Simulation summary

| Crystal | Space group | System | Theory | Remark | Result | observed |
|---|---|---|---|---|---|---|
| PdSn | P6/mmm | on the lattice of AgSn | DFT-PBEsol | doubtful | DOS near E<sub>F</sub> (about ±0.2 eV) 0.697 states/eV per atom | - |
| Sc2TeS | P4/mmm | - | rSCAN | - | DOS near E<sub>F</sub> (about ±0.2 eV) 0.664 states/eV per atom; average electron speed at the Fermi level 5.655 10⁵ m/s | - |
| NiAg<sub>8</sub> | I4/mmm | +4.5% shear strain between [001] and [100] | DFT-PBEsol | - | DOS near E<sub>F</sub> (about ±0.2 eV) 0.336 states/eV per atom; E<sub>strained</sub> − E<sub>unstrained</sub> 6.429 meV atom⁻¹; tangential stress 2.799 GPa | - |
| Au<sub>6</sub>CuAl<sub>2</sub> | Fmmm | (001) slab, 6.2 Å film | DFT-r2SCAN | doubtful | DOS near E<sub>F</sub> (about ±0.2 eV) 0.330 states/eV per atom | - |
| Ti2RuSi2 | - | (100) film, about 9 Å thick (on the ordered crystal's own axes), with V for the outermost Ti | DFT-PBEsol | - | DOS near E<sub>F</sub> (about ±0.2 eV) 0.811 states/eV per atom | - |
| CrCo<sub>2</sub>Zn | Fm-3m | - | DFT-PBEsol | - | DOS near E<sub>F</sub> (about ±0.2 eV) 1.216 states/eV per atom; average electron speed at the Fermi level 1.231 10⁵ m/s; electron spin polarization in an energy window around E<sub>F</sub> 90.50 %; shear modulus (VRH average) 59.84 GPa; E<sub>VRH</sub> 165.2 GPa; elastic stiffness constant C<sub>11</sub> 251.8 GPa | - |
| SrMgAl<sub>4</sub> | P6/mmm | +2% uniaxial strain along [11-20], other dimensions held | SCAN | - | DOS near E<sub>F</sub> (about ±0.2 eV) 0.454 states/eV per atom | - |
| γ′-trinickel aluminide | Pm-3m | +3.6% biaxial strain in the (110) plane | DFT-PBEsol | - | DOS near E<sub>F</sub> (about ±0.2 eV) 0.949 states/eV per atom; average electron speed at the Fermi level 2.292 10⁵ m/s; electron spin polarization in an energy window around E<sub>F</sub> -40.88 %; highest spin magnetic moment among all atomic sites 0.260 μ_B; E<sub>strained</sub> − E<sub>unstrained</sub> 33.66 meV atom⁻¹; mean biaxial stress (tension positive) 12.97 GPa | unstrained Ni3Al (cubic Cu3Au type (L1_2), Pm-3m): ordered moment 0.075 μB (for Ni, magnetisation) |
| BaCaZn | P4/mmm | (110) surface, 8.2 Å film | DFT (LDA) | doubtful | DOS near E<sub>F</sub> (about ±0.2 eV) 0.929 states/eV per atom | - |
| phi-AgIn2 | I4/mcm | - | DFT-HSE06 | - | DOS near E<sub>F</sub> (about ±0.2 eV) 0.326 states/eV per atom | - |
| TiGa2 | - | (001) film, about 12 Å thick, with Ge for the outermost Ga | DFT-PBEsol | - | DOS near E<sub>F</sub> (about ±0.2 eV) 0.515 states/eV per atom | - |
| Ag<sub>2</sub>CuGa<sub>2</sub> | I4mm | - | vdW-DF-C09 | - | DOS near E<sub>F</sub> (about ±0.2 eV) 0.297 states/eV per atom | - |
| MoAlN<sub>2</sub> | P3m1 | - | DFT (LDA) | - | DOS near E<sub>F</sub> (about ±0.2 eV) 0.719 states/eV per atom; average electron speed at the Fermi level 2.417 10⁵ m/s | - |
| Ba<sub>5</sub>Cd | C2/m | - | SOGGA | - | DOS near E<sub>F</sub> (about ±0.2 eV) 1.277 states/eV per atom | - |
| TiSnPtSe6 | P3m1 | +1.2% biaxial strain in the (0001) plane | rVV10 | - | DOS near E<sub>F</sub> (about ±0.2 eV) 0.301 states/eV per atom; E<sub>strained</sub> − E<sub>unstrained</sub> 2.673 meV atom⁻¹; mean biaxial stress (tension positive) 1.447 GPa | - |
| WGe2 | I4/mmm | +1.5% uniaxial strain along [100] | DFT-PBEsol | - | DOS near E<sub>F</sub> (about ±0.2 eV) 0.281 states/eV per atom; average electron speed at the Fermi level 4.559 10⁵ m/s; E<sub>strained</sub> − E<sub>unstrained</sub> 2.880 meV atom⁻¹; axial stress under uniaxial loading (tensile positive) 4.154 GPa | - |